{"formula": "LaCd(111) [Pm-3m]/CuS(0001) [P6_3/mmc] stack", "xc": "r2SCAN+rVV10", "work of interfacial separation [J/m^2]": 2.81, "minimum interfacial distance [Å]": 2.41, "work function of LaCd minus that of CuS [eV]": -0.26}
{"formula": "cesium zinc iodide Cs3ZnI5", "sg": "Pnma, no. 62", "xc": "r2SCAN+rVV10", "bulk elastic modulus [GPa]": 12}
{"formula": "barium silver oxide BaAg2O2", "sg": "I4_1/amd, no. 141", "xc": "AFQMC on the volume (with the RPA's size correction)", "AFQMC bulk modulus [GPa]": 65.3, "AFQMC equilibrium volume [Å³ per atom]": 18.44, "ΔV/V (AFQMC − DFT) [%]": -0.5}
{"formula": "calcium yttrium ruthenium oxide Ca2YRuO6", "sg": "P2_1/c, no. 14", "xc": "r2SCAN and HSE06", "wavenumber ν̃ of the most intense IR line [cm-1]": 509, "IR intensity of the most intense mode [km/mol]": 1828, "total infrared absorption intensity [km/mol]": 12531, "ω_LO,max [cm-1]": 741}
{"formula": "barium iridium oxide BaIrO2", "sg": "Cmcm, no. 63", "xc": "r2SCAN", "average QTAIM charge of Ba [e]": 1.56, "average QTAIM charge of Ir [e]": 0.70, "average QTAIM charge of O [e]": -1.13}
{"formula": "SrZr4(PO4)6", "sg": "R-3, no. 148", "case": "N_O center, site 18f at 0.0 0.18 0.09, in the growth that favours it most", "xc": "r2SCAN with HSE06 band edges", "formation energy (charge 0, Fermi level at VBM) [eV]": 2.44, "formation energy (charge -1, Fermi level at VBM) [eV]": 5.14}
{"formula": "MgCdTe2", "sg": "R3m", "case": "(11-20) surface", "xc": "r2SCAN+rVV10", "valence band maximum below the vacuum level [eV]": 5.80}
{"formula": "CdIn4P4Se", "sg": "R3m, no. 160", "case": "+3.6% shear strain between [1-100] and [11-20]", "xc": "PBEsol", "lowest optical phonon frequency at Γ (imaginary shown as negative) [cm-1]": 31.24}
{"formula": "TaZnAl2 intermetallic", "sg": "I-4m2, no. 119", "xc": "PET-OMat-S (machine-learned potential)", "lowest optical phonon frequency at Γ (imaginary shown as negative) [cm-1]": 127.2}
{"formula": "PbVSbO6", "sg": "P312, no. 149", "xc": "r2SCAN", "E above hull [meV atom⁻¹]": 75, "cohesive energy [eV atom⁻¹]": 4.86, "density [g/cm^3]": 6.42, "heat of formation with spin-orbit effects included [eV atom⁻¹]": -1.809}
{"formula": "RbSb3Se5", "sg": "P2_1/c, no. 14", "xc": "DD-RSH-CAM with spin-orbit coupling", "calculated minimum direct energy gap less the fundamental gap with the dielectric-dependent range-separated hybrid DD-RSH-CAM [eV]": 0.04}
{"formula": "SbO(AsO4)", "sg": "P2_12_12_1, no. 19", "xc": "r2SCAN", "average Sb vibrational frequency ω_av [cm-1]": 242, "average As vibrational frequency ω_av [cm-1]": 333, "average O vibrational frequency ω_av [cm-1]": 482}
{"formula": "TiCoBi intermetallic", "sg": "F-43m, no. 216", "case": "(100)-oriented surface, no spin", "xc": "r2SCAN+rVV10", "remark": "may be polar", "surface energy per unit area [J/m^2]": 2.21}
{"formula": "orthoferrosilite (FeSiO3)", "xc": "r2SCANh", "mean atomic volume [Å³ per atom]": 10.9, "observed": "volume 10.94 Å³/atom (diffraction)"}
{"formula": "RbPtO6Cl", "sg": "P312, no. 149", "xc": "PBEsol", "Voigt–Reuss–Hill shear modulus [GPa]": 29.95, "Young's modulus E in the Hill approximation [GPa]": 77.96, "stiffness matrix element C11 [GPa]": 195.1, "stiffness matrix element C12 [GPa]": 92.33, "stiffness matrix element C13 [GPa]": 17.96}
{"formula": "rubidium sodium bismuth oxide RbNa6BiO6", "sg": "R-3m, no. 166", "xc": "r2SCAN", "magnitude of e²qQ/h at the Na site [MHz]": 4.66, "frequency of the uppermost Na NQR line [MHz]": 2.63, "electric field gradient V_zz at Bi [×10²¹ V/m²]": 3.16, "asymmetry parameter of the electric field gradient at Bi": 0.00, "magnitude of e²qQ/h at the Bi site [MHz]": 32.2, "frequency of the uppermost Bi NQR line [MHz]": 5.37}
{"formula": "YSc4In15 intermetallic", "sg": "P4/mmm, no. 123", "xc": "r2SCAN", "formation energy from the elements [eV atom⁻¹]": -0.42}
{"formula": "Cs2CaH4", "sg": "I4/mmm", "xc": "r2SCAN", "average Cs vibrational frequency ω_av [cm-1]": 54, "average Ca vibrational frequency ω_av [cm-1]": 166, "average H vibrational frequency ω_av [cm-1]": 677}
{"formula": "hafnium oxide HfO2", "sg": "Pca2_1, no. 29", "case": "Sr_Hf–Zr_Hf", "xc": "r2SCAN", "remark": "the host may rearrange around Sr_Hf–Zr_Hf(+2); the host may rearrange around Sr_Hf–Zr_Hf(+1)", "E(2+/+) - E_VBM [eV]": -0.04}
{"formula": "CdGeAsP(110) surface", "sg": "Cc, no. 9", "case": "a half-occupied layer of As termination above Cd, from the bulk band edges", "xc": "HSE06", "valence band maximum below the vacuum level [eV]": 4.69}
{"formula": "MgTeO3", "sg": "R-3", "xc": "HSE06+D3", "total magnetic moment per atom [μ_B/atom]": 0.00}
{"formula": "TaZn2In intermetallic", "sg": "P4/mmm, no. 123", "xc": "r2SCAN", "mean ε2 over 800–2500 nm (interband only, no Drude term)": 12}
{"formula": "indium molybdenum oxide In2MoO6", "sg": "P4_2/mnm, no. 136", "case": "Mg_In center", "xc": "HSE06", "remark": "further charges may be stable", "E(0/−) - E_VBM [eV]": 0.88, "E_CBM - E(0/−) [eV]": 1.44}
{"formula": "barium iron sulfide Ba6Fe25S27", "sg": "P-4m2, no. 115", "xc": "r2SCAN", "mean-field ordering temperature [K]": 1040, "energy width of the spin-wave spectrum [meV]": 316, "magnon stiffness [meV Å²]": 374}